With HSE, we obtain for InMgF3 (Pm-3m, cubic) a volume of 13.7 Å³/atom.
Calculations on Ga4N3As (Pmm2) with PET-OMat-S (machine-learned potential) yield a volume of 14.1 Å³/atom.
Calculations on TaNb2Au6 (R-3m, rhombohedral) (2 GPa) with r²SCAN yield a volume of 17.0 Å³/atom.
With r²SCAN, we obtain for orthorhombic beryllium silicon nitride (-0.8% isotropic strain within the (001) plane) a volume of 8.2 Å³/atom. As measured, unstrained BeSiN2 (Pna21) has a volume of 8.36 Å³/atom (diffraction).
Calculations on BaY2Ag3 (P4/mmm) with r²SCAN yield a volume of 26.6 Å³/atom.
With LDA, we obtain for SnGe5Si2 (Cmm2, orthorhombic) (+3% isotropic strain within the (001) plane) a volume of 24.0 Å³/atom.
Calculations on Ta5Ge3 (I4/mcm, tetragonal) with r²SCAN yield a volume of 16.5 Å³/atom.
Calculations on Na2TlBO3 (Pmmn, orthorhombic) with r²SCAN yield a volume of 13.5 Å³/atom.
With r2SCAN+U, we obtain for Sr2Ti13O22 (C2, monoclinic) a volume of 11.3 Å³/atom.
With MACE-MPA-0 (machine-learned potential), we obtain for Zn2SSe (P3m1, trigonal) (+0.75% [0001] uniaxial strain) a volume of 22.1 Å³/atom.
With r2SCAN+rVV10, we obtain for Bi2HfO4S (Pc, monoclinic) a volume of 15.3 Å³/atom.
With r2SCAN+U+rVV10, we obtain for KCdTiCl6 (C2/c, monoclinic) a volume of 27.6 Å³/atom.
With r²SCAN, we obtain for Ba2Pd6ZnBi (C2/m, monoclinic) a volume of 23.4 Å³/atom.
With r²SCAN, we obtain for Yb2FeAl3 (R-3m, rhombohedral) a volume of 19.0 Å³/atom.
Calculations on ReTcB4 (Pmma) with r²SCAN yield a volume of 9.0 Å³/atom.
With r²SCAN, we obtain for V3Cr5Ag2 (P4/mmm, tetragonal) a volume of 14.4 Å³/atom.